Simulation summary

Calculations on AlB2-type CrB2 with PBE0 yield a spin moment of Cr of 2.36 μB. Experiment gives it an ordered moment of 0.5 μB (for Cr, in a cycloidal order, by neutron scattering, on a very thin sample).

Calculations on Ba2MgWO6 (Fm-3m) (temperature: 300) with Boltzmann equation in PET-MAD, on a structure that the potential relaxed and DFT didn't yield a mean lattice thermal conductivity at 300 K by the Boltzmann equation in a learned potential of 8.40 W/(m K), a lattice thermal conductivity in its best direction at 300 K by the Boltzmann equation in a learned potential of 8.40 W/(m K), a lattice thermal conductivity in its worst direction at 300 K by the Boltzmann equation in a learned potential of 8.40 W/(m K), a ratio of the best direction's lattice thermal conductivity to the worst's at 300 K by the Boltzmann equation in a learned potential of 1.00, a mean lattice thermal conductivity with one isotope of each element at 300 K by the Boltzmann equation in a learned potential of 8.51 W/(m K) and a mean width of the phonons, as a share of their frequency, at 300 K by the Boltzmann equation in a learned potential of 1.38 %.

Calculations on neighborite (NaMgF3) with a hybrid's calculation of manganese's light (HSE06 ΔSCF on r2SCAN+U's structure, scaled to measurement) yield an energy of Mn²⁺'s emission of 2.078 eV.

Calculations on SrCaAg (C2/m) with r²SCAN yield a theoretical band gap of 0.00 eV.